Computed values

Task: estimate the PBEsol+DMFT result for MoZrCrRu (P4mm, No. 99).
Answer: Sommerfeld coefficient γ 4.832 mJ/(mol K²)

Q: What does PBEsol+DMFT give for 3R-NbSe2 (R3m)?
A: The Sommerfeld coefficient γ is 7.857 mJ/(mol K²).
In the lab, NbSe2 (P63/mmc) shows a Sommerfeld coefficient of 19.08 mJ/(mol K²) (from 0.6 to 10 K, by relaxation calorimetry, on a single crystal).

Q: What does PBEsol+DMFT give for Fe$_2$PdPtTe$_8$ (C2/m, No. 12) ((001)-plane biaxial strain: -1%)?
A: The Sommerfeld coefficient γ is 42.79 mJ/(mol K²).

Q: What does PBEsol+DMFT give for the (10$\bar{1}$1) surface plane of Cr$_2$Rh$_2$C (R$\bar{3}$m, No. 166) (t$_{film}$ = 4.7 Å)?
A: The Sommerfeld coefficient γ is 21.720 mJ/(mol K²).

Task: estimate the PBEsol+DMFT result for MnP-type NiSi (Pnma, No. 62) (sheared by +6.75% between the [001] and [010] axes).
Answer: Sommerfeld coefficient γ 1.394 mJ/(mol K²)
Measurements on unstrained NiSi (Pnma) find a Sommerfeld coefficient of 1.73 mJ/(mol K²).

Task: estimate the PBEsol+DMFT result for CoGaAl (P4$_2$/mmc, No. 131).
Answer: Sommerfeld coefficient γ 4.539 mJ/(mol K²)

Task: estimate the PBEsol+DMFT result for PdNi$_2$InSb (P3m1, No. 156) ((0001) in-plane biaxial strain of +3%, no out-of-plane cell relaxation).
Answer: Sommerfeld coefficient γ 9.090 mJ/(mol K²)

Task: estimate the PBEsol+DMFT result for the (100) surface plane of MoAlSb (I4mm, No. 107) (t$_{film}$ = 5.2 Å).
Answer: Sommerfeld coefficient γ 8.982 mJ/(mol K²)